Calculated properties

At the r2SCAN meta-GGA level, FeGeMg (space group Pnma, no. 62) shows a bare plasma frequency ω_pl of 1.64 eV, a root mean square (RMS) electron velocity on the Fermi surface of 2.40 ×10⁵ m/s, an electrical resistivity times electron MFP of 48.1 ×10⁻¹⁶ Ω m², a minimum plasma energy ħω_p of 1.54 eV, a ħω_p (max) of 1.74 eV and an electrical resistivity times electron mean free path (ρ·λ) for transport along the best axis of 45.6 ×10⁻¹⁶ Ω m².

According to HSE06 hybrid DFT, CaFe2F10 (space group Pc) has a largest magnitude of the magnetisation integrated over one Fe-centred atomic sphere of 3.21 Bohr magnetons.

According to r2SCAN meta-GGA, anatase (titanium(IV) oxide) has a mean atomic volume of 11.5 A^3/atom. As measured, TiO2 (I41/amd) has a volume of 12.01 Å³/atom (diffraction).

At the HSE06 with spin–orbit coupling level, CuAu2InO6 (space group C2/c) shows an undoped electrical conductivity over relaxation time at 900 K of 0.00020 ×10¹⁸ per Ω m s.

At the DFT (PBEsol) level, the N₂OTi₆(101̄0) surface (space group P3̄1m, no. 162) (13.4 Å film) shows a workfunction of 3.22 eV.

According to r²SCAN with HSE06 band edges, a vacant O site in Bi₂CaHfO₆ (space group R3, no. 146) (site 9b at 0.03 0.75 0.61) (remark: further charges may be stable) has a transition level (2+/0) above E_v of 2.61 eV and a transition level (2+/0) below E_c of 1.68 eV.

According to DFT (PBEsol), Ge₂Ni₂Sr (space group I4/mmm, no. 139) has a ΔE_f of -0.55 eV per atom.

At the TASK level, zinc blende indium monophosphide (+2.25% shear strain between [001] and [110]) shows a direction-averaged hole mass m_h (harmonic mean) of 0.234 m0. When unstrained InP (F-43m) is measured, the hole mass is 0.6 m_e (298 K, density-of-states).

At the r²SCAN+U shifted to the HSE06 gap level, iron(III) vanadate (FeVO₄) (space group Pnc2, no. 30) shows a long-wavelength refractive index of 2.62, a high-frequency dielectric constant of 6.84, a refractive index at 589 nm of 2.84, a birefringence Δn at long wavelengths of 0.287, a birefringence Δn at 589 nm of 0.381 and a reciprocal dispersive power of 8.4.

According to r2SCAN meta-GGA, In2Ir2O7 (space group Fd-3m) has a net magnetic moment μ of 0.18 μB/atom.

At the HSE06 hybrid DFT level, a H interstitial defect in AgInP₂Se₆ (space group P3̄1c, no. 163) shows a transition level (+/−) above E_v of 1.02 eV and a transition level (+/−) below E_c of 0.43 eV.

According to r²SCAN+rVV10, SrFeP (space group P4/nmm) has a number of 3d electrons per iron atom in filled states of 6.9, a band center ε_3d − E_F of occupied Fe states of -2.79 eV, a number of 3p electrons per phosphorus atom in filled states of 4.3 and a band center ε_3p − E_F of occupied P states of -4.11 eV.

At the r²SCAN+rVV10 with HSE06 band edges level, Ru(0001) on Mg-ended KMgF3(001) (cubic perovskite structure) shows a φ_Bn of 4.54 eV.

At the r²SCAN with HSE06 band edges level, Al-site Si in κ-aluminium oxide (site 4a at 0.18 0.35 0.2, in the growth that favours it most) shows a defect formation energy ΔH_D,q (q = +1, E_F = E_V) of -3.30 eV.

At the r2SCAN meta-GGA level, BaGaLiN₂ (space group C2/m, no. 12) shows a m* of holes at 6° from the a-axis of 0.40 m0, a m_h* (∥ b) of 4.3 m0 and a hole mass 6° off the ab-plane normal of 7.1 m0.

At the r²SCAN+U level, Ca₃Fe₃O₁₄SbSi₂ (space group P321, no. 150) shows an effective density of states in the valence band at 300 K of 5.9e+20 cm^-3, a VB1–VB2 splitting in the spin channel of the VBM of 0.01 eV and an absolute energy difference between the majority- and minority-spin VBMs of 0.16 eV.

At the DFT (PBEsol) level, Cs2BaCaZnSe4 (space group Cm) shows a bulk elastic modulus of 18 GPa.

According to r2SCAN meta-GGA, AlCoGe (space group P4/nmm, no. 129) (+2% biaxial strain in the (110) plane, other dimensions held) has a lowest zone-centre optic mode frequency (negative when imaginary) of 139.0 cm⁻¹.

At the r2SCAN meta-GGA level, La₈Ti (space group I4/mmm, no. 139) shows a net magnetic moment μ of 0.08 μB/atom.

At the r2SCAN meta-GGA level, Ag₂Ca₄Pd₃ (space group C2/m, no. 12) shows a Fermi-level density of states of 0.40 per eV per atom.

At the r2SCAN meta-GGA level, Au₄Mg₃Zn₂ (space group C2/m, no. 12) shows a Fermi-level density of states of 0.26 per eV per atom.

According to MACE-MPA-0 (machine-learned potential), ordered AgGe₀.₅Si₀.₅Te₂ (space group Ama2, no. 40) has a ΔE_f of -0.04 eV per atom.

According to r2SCAN meta-GGA, Mo₆TiV₅ (space group Immm, no. 71) has a real dielectric function ε_1(633 nm) of -0.64 and an imaginary dielectric function ε_2(633 nm) of 28.

According to r²SCAN+U, BiCrO₆Sn (space group P4₂nm, no. 102) has a VB1–VB2 splitting in the spin channel of the VBM of 0.00 eV.

At the PBEsol+SOC level, AlCoNbNi (space group F4̄3m, no. 216) (remark: doubtful) shows a net magnetic moment μ of 0.13 μB/atom.

According to r2SCAN meta-GGA, Au₆MgSb (space group P4/mmm, no. 123) has a colour parameter L* of 86, a CIELAB a* of 3, a CIELAB yellow-blue coordinate b* of 7 and a chroma C* of 7.

According to r²SCAN shifted to the HSE06 gap, BrKO₂Te (space group P2₁/m, no. 11) has a direct absorption onset at α = 1 μm⁻¹ of 3.83 eV, a calculated absorption threshold measured from the band-gap energy of 0.28 eV, a direct absorption onset at α = 10 μm⁻¹ of 3.91 eV, a 589 nm absorption coefficient due to k-conserving transitions of 0.00 per μm and an ideal solar cell efficiency η (thickness L = 0.5 μm, direct absorption) of 0.2 %.

At the r2SCAN meta-GGA level, ordered CuIn₀.₅Ga₀.₅O₂ (space group P3̄m1, no. 164) (at 300 K) shows a cubic anharmonicity of the forces at classical thermal amplitudes as a percentage of the harmonic term of 18, a four-phonon scattering as a percentage of all scattering of heat-carrying phonons of 9 and a percentage of lattice thermal conductivity from wave-like tunnelling of 2.

According to DFT (PBEsol), InAl2Se3 (space group C2/m) (remark: doubtful: it includes the strain energy of another functional's geometry) has a ΔE_f of -0.59 eV per atom.

At the MS1 level, Mn4N (space group Pm-3m) (+1.5% biaxial strain in the (110) plane) shows an average DOS within approximately ±0.2 eV of the Fermi level of 0.913 states/eV per atom, a spin polarization P close to the Fermi level of 47.09 % and a highest spin magnetic moment among all atomic sites of 3.012 Bohr magnetons. Experimentally, unstrained Mn4N (Pm-3m) has an ordered moment of 4 μB (for Mn, corner site).

At the HSEsol level, ordered Cs₀.₅Rb₀.₅InBr₂ (space group P1, no. 1) shows a calculated band gap E_g of 2.77 eV.

According to r²SCAN with HSE06 band edges, Cl on O's site in YVO4 (space group I41/amd) (remark: further charges may be stable) has a number of unpaired electrons in the +1 charge state of 0.00 and a number of unpaired electrons in the 0 charge state of 1.